According to lab measurements, Ba3UMnS6 (K4CdCl6 type, R-3c, hexagonal axes, 66 atoms per cell) has a unit cell volume of 1707 Å³.
In the laboratory, Al2SiO4F2 (Pnma, 36 atoms per cell, 298 K, diffraction) shows a unit cell volume of 344.6 Å³.
According to lab measurements, CuPd (Pm-3m, Z = 1, diffraction) has a unit cell volume of 26.68 Å³.
According to lab measurements, C3H7N2Cl2 (Pnnm, Z = 4, 150 K, diffraction) has a unit cell volume of 572.3 Å³.
In the laboratory, La3InS6 (P21212, Z = 4, diffraction) shows a unit cell volume of 962.1 Å³.
In the laboratory, WS2 (hexagonal P63/mmc, P63/mmc, 6 atoms per cell) shows a unit cell volume of 107.1 Å³.
In the laboratory, Mg (hcp, P63/mmc, 2 atoms per cell, powder, 300 K, energy-dispersive synchrotron XRD) shows a unit cell volume of 46.24 Å³.
In the laboratory, CaAu4Cd2 (I4/mmm, 14 atoms per cell, single crystal, single-crystal X-ray diffraction) shows a unit cell volume of 277.9 Å³.
In the laboratory, NbRu (P4/mmm, Z = 1, diffraction) shows a unit cell volume of 31.77 Å³.
In the laboratory, CeRuSi3 (tetragonal BaNiSn3 type, I4mm, 10 atoms per cell, powder X-ray diffraction) shows a unit cell volume of 175.9 Å³.
In the laboratory, Ca2H2S2O7 (Pbcn, 52 atoms per cell, diffraction) shows a unit cell volume of 678.4 Å³.
According to lab measurements, H3C2N2 (C2/c, Z = 16, 153 K, diffraction) has a unit cell volume of 1006 Å³.
According to lab measurements, ThC (Fm-3m, 8 atoms per cell) has a unit cell volume of 152.6 Å³.
In the laboratory, NaAl11O17 (β-Al2O3 type, P63/mmc, Z = 2) shows a unit cell volume of 616.6 Å³.
According to lab measurements, GeP2H17C6Cl3O2 (P-1, Z = 2, 120 K, diffraction) has a unit cell volume of 731.9 Å³.
According to lab measurements, FeTeO3F (P21/c, Z = 4, 293 K, diffraction) has a unit cell volume of 314.7 Å³.
In the laboratory, Pb2NiWO6 (Fm-3m, 40 atoms per cell, cubic form) shows a unit cell volume of 507.6 Å³.
In the laboratory, GdAl2Ge2 (P-3m1, 5 atoms per cell, polycrystal, X-ray powder diffraction) shows a unit cell volume of 104.4 Å³.
In the laboratory, MnSb2 (Pnnm, 6 atoms per cell, 300 K, neutron powder diffraction) shows a unit cell volume of 137.6 Å³.
In the laboratory, NbCoTe2 (Cmce, Z = 8, diffraction) shows a unit cell volume of 705.6 Å³.
According to lab measurements, CoAl2O4 (spinel, Fd-3m, 56 atoms per cell) has a unit cell volume of 532.8 Å³.
According to lab measurements, Cu5As2 (Ibam, Z = 4, diffraction) has a unit cell volume of 380 Å³.
According to lab measurements, KCoF3 (cubic perovskite, Pm-3m, Z = 1, single crystal, 293 K, X-ray diffraction) has a unit cell volume of 67.36 Å³.
According to lab measurements, N2 (α, Pa-3, Z = 4, 15 K) has a unit cell volume of 181.3 Å³.